First-principles data

[DFT (r2SCAN)] NiGaIO6 (P-31c): principal component of the electric field gradient at the oxygen site = 13.8 ×10²¹ V/m², asymmetry parameter of the electric field gradient at O = 0.86, magnitude of the O quadrupole coupling constant = 8.53 MHz, highest NQR transition frequency for O = 2.31 MHz
[r2SCAN with HSE06 band edges] Bi6HfO8(PO4)2 (C2), F dopant on an O site, Wyckoff position 2b at (0, 0.76, 0.5): (+/0) level relative to the valence band maximum = 3.83 eV, (+/0) level's depth below the conduction band minimum = 0.28 eV, (0/−) level relative to the valence band maximum = 3.86 eV, (0/−) level's depth below the conduction band minimum = 0.26 eV
[DFT (r2SCAN)] Ca2Ag2In (C2/c): formation enthalpy = -0.42 eV/atom
[the RPA on formation and cohesion (on r2SCAN's orbitals)] Ca2SBr2 (P-3m1): cohesive energy in the random-phase approximation = 4.00 eV/atom, RPA formation energy = -2.36 eV/atom
[DFT-LDA] TlAlPo2 (I4/mcm), (101) surface, 10.7 Å film: E_vac − E_VBM = 4.82 eV
[r2SCAN+rVV10] Cd(NH3)2Br2 (C2/m): mean atomic volume = 13.3 Å³ per atom
[DFT (r2SCAN)] barium scandium oxide BaSc2O4 (C2/c): mean atomic volume = 14.0 Å³ per atom [experiment: volume = 14.05 Å³/atom (diffraction)]
[r2SCAN+rVV10] rubidium potassium thallium chloride RbKTlCl3 (P21/m): formation enthalpy = -1.89 eV/atom